{"compound": "Ti2Ir2BiAs", "space_group": "Pm", "system": "As vacancy, site 1b at 0.62 0.5 0.39", "method": "r²SCAN with HSE06 band edges", "remark": "further charges may be stable", "emission width at 300 K (electron capture at charge 0) [eV]": 0.19}
{"compound": "NaYAs₂O₇", "space_group": "C2", "method": "DFT (PBEsol)", "mean electronic relative permittivity": 3.126, "long-wavelength refractive index (mean over directions)": 1.768}
{"compound": "Tl₂Ni₃PtS₆", "space_group": "P-3m1", "method": "HSE06 hybrid DFT", "calculated least direct gap [eV]": 1.88, "calculated band gap with spin-orbit coupling [eV]": 1.53, "calculated least direct gap with spin-orbit coupling [eV]": 1.89}
{"compound": "Ca₂Cu₃Ga₆", "space_group": "P-62m", "method": "r2SCAN meta-GGA", "volume [Å³ per atom]": 18.1}
{"compound": "GdTe₂(100) surface", "space_group": "P4/nmm", "system": "top layer GdTe₂, then GdTe₂", "method": "r²SCAN+rVV10", "moment within spheres of topmost atoms (Gd) [μB]": 7.05}
{"compound": "MgCoSi", "space_group": "Pnma", "method": "r2SCAN meta-GGA", "shear modulus [GPa]": 65.8, "Young's modulus [GPa]": 169, "Poisson ratio": 0.28, "density [g/cm³]": 4.50, "hydrostatic bulk modulus [GPa]": 128, "universal anisotropy index": 0.16}
{"compound": "NaAlO2", "space_group": "P41212", "system": "at 600 K", "method": "r2SCAN meta-GGA", "lattice thermal conductivity (a) [W/(m K)]": 2.4, "lattice thermal conductivity (b) [W/(m K)]": 2.4, "lattice thermal conductivity (c) [W/(m K)]": 3.5}
{"compound": "cubic MgAg(111)/hexagonal WS₂(0001)", "method": "r²SCAN+rVV10", "shortest distance across [Å]": 2.48, "interface dipole [eV]": -0.89}
{"compound": "BaCaMgAsP", "space_group": "Cmc2₁", "method": "r²SCAN and r²SCAN+rVV10", "electronic permittivity": 7.78, "ionic permittivity": 8.36, "refractive index": 2.79, "birefringence": 0.018, "reflectance below the gap": 0.223, "electronic polarisability [Å³ per formula unit]": 22.5}
{"compound": "Sr2Ta2O7", "space_group": "C2/m", "lab value": "Sr2Ta2O7 (Cmc21): volume = 13.84 Å³/atom (diffraction)", "method": "r2SCAN meta-GGA", "volume [Å³ per atom]": 17.8}
{"compound": "WPt2", "space_group": "Immm", "method": "PBEsol + SOC", "resistivity at 300 K (a) [μΩ cm]": 8.8, "resistivity at 300 K (b) [μΩ cm]": 20, "resistivity at 300 K (c) [μΩ cm]": 43}
{"compound": "NbSe₂", "space_group": "P-62c", "system": "pH: 7", "method": "a Pourbaix diagram (r²SCAN+rVV10, with tabulated energies of ions and oxides)", "driving force to decompose in water at pH 7 and 1.23 V [eV per atom]": 4.43, "share of its atoms other than O and H that dissolve or leave as gas at pH 7 and 1.23 V [%]": 67, "volume of the solids with oxygen that it turns into at pH 7 and 1.23 V, over its own": 0.6}
{"compound": "ordered CuSiAs₁.₅P₀.₅", "space_group": "C2", "method": "r2SCAN meta-GGA", "mean Bader charge (Cu) [e]": 0.26, "mean Bader charge (Si) [e]": 1.34, "mean Bader charge (As) [e]": -0.68, "mean Bader charge (P) [e]": -1.17}
{"compound": "UAm6O12", "space_group": "R-3", "method": "r2SCAN meta-GGA", "formation energy [eV per atom]": -3.37}
{"compound": "V2Sn3Se10", "space_group": "P-3m1", "system": "at 4 GPa", "method": "rVV10", "calculated band gap [eV]": 0.00}
{"compound": "cubic SrTiO₃(100)/tetragonal Ca₂ZnN₂(001)", "method": "r²SCAN+rVV10", "work of separation [J/m²]": 1.43, "shortest distance across [Å]": 2.02, "interface dipole [eV]": 2.87}
{"compound": "Al₃PSb₂", "space_group": "Imm2", "method": "r2SCAN meta-GGA", "volume [Å³ per atom]": 26.2}
{"compound": "amorphous Ge₃₆S₅₀Te₁₄", "method": "r²SCAN+rVV10", "remark": "a learned potential made the glass; this method failed its lab check; its conductivities tend to be low", "Allen-Feldman thermal conductivity at 300 K [W/(m K)]": 0.180, "thermal diffusivity at 300 K [mm²/s]": 0.135}
{"compound": "YWC2", "space_group": "Pnma", "method": "r²SCAN + SOC", "remark": "The undoped crystal's own electrons and holes change the coefficient by 10 μV/K or more up to 10²¹ per cm³ at 300 K, up to 10²¹ at 600 K and up to 10²¹ at 900 K, and the second set's often at heavier doping and lower temperature too. Those values, of which some even have their sign reversed, hang on the overlap, and on giving electrons and holes the same relaxation time. r2SCAN can close a real gap. HSE06 gives these bands no gap", "undoped conductivity over relaxation time (a, 300 K) [×10¹⁸ per Ω m s]": 100, "undoped conductivity over relaxation time (a, 600 K) [×10¹⁸ per Ω m s]": 97, "undoped conductivity over relaxation time (a, 900 K) [×10¹⁸ per Ω m s]": 95, "undoped conductivity over relaxation time (b, 300 K) [×10¹⁸ per Ω m s]": 270, "undoped conductivity over relaxation time (b, 600 K) [×10¹⁸ per Ω m s]": 270, "undoped conductivity over relaxation time (b, 900 K) [×10¹⁸ per Ω m s]": 270}
{"compound": "ScMg₃Au₂", "space_group": "Pmc2₁", "method": "r2SCAN meta-GGA", "volume [Å³ per atom]": 19.7}
{"compound": "Au₃Ga₂", "space_group": "P-3m1", "method": "PET-OMat-S (machine-learned potential)", "volume [Å³ per atom]": 19.5}
{"compound": "alpha-VIr", "space_group": "Cmmm", "method": "optB88-vdW", "net magnetic moment [μB per atom]": 0.00}
{"compound": "Y₃Te₂Se", "space_group": "I4/mmm", "method": "r²SCAN+rVV10", "formation energy [eV per atom]": -1.69}
{"compound": "amorphous Si₄₀N₄₀O₂₀", "system": "N(O) center, mean over sites", "method": "HSE06 hybrid DFT", "remark": "this method failed its lab check in oxides; a learned potential made the glass", "transition level above valence band (+1/0) [eV]": 0.61, "transition level below conduction band (+1/0) [eV]": 4.08, "transition level above valence band (0/-1) [eV]": 1.43, "transition level below conduction band (0/-1) [eV]": 3.25}